Formula & Symmetry & Theory & Remark & Result & measured \\
\hline
cubic Li$_{2}$Zn$_{3}$F$_{8}$ (lithium zinc fluoride) & P4$_{3}$32, No. 212 & hybrid DFT (HSE06) & - & theoretical direct gap E$_{g}$^dir 7.11 eV & - \\
tetragonal ZnMnTe$_{2}$ (zinc manganese telluride) & P$\bar{4}$m2, No. 115 & hybrid DFT (HSE06) & - & theoretical direct gap E$_{g}$^dir 2.60 eV; theoretical band gap with SOC 2.40 eV & ZnMnTe2 (alloy, F-43m): optical gap = 2.0 eV (UV-vis-NIR absorption edge) \\
monoclinic Rb$_{2}$DyTmSe$_{4}$ (rubidium dysprosium thulium selenide) & P2/m, No. 10 & hybrid DFT (HSE06) & 4f levels left out & theoretical direct gap E$_{g}$^dir 2.72 eV & - \\
monoclinic Ca$_{2}$InTaO$_{6}$ (calcium indium tantalum oxide) & C2/m, No. 12 & DFT (r2SCAN) & - & theoretical direct gap E$_{g}$^dir 4.38 eV; theoretical band gap with SOC 4.34 eV & - \\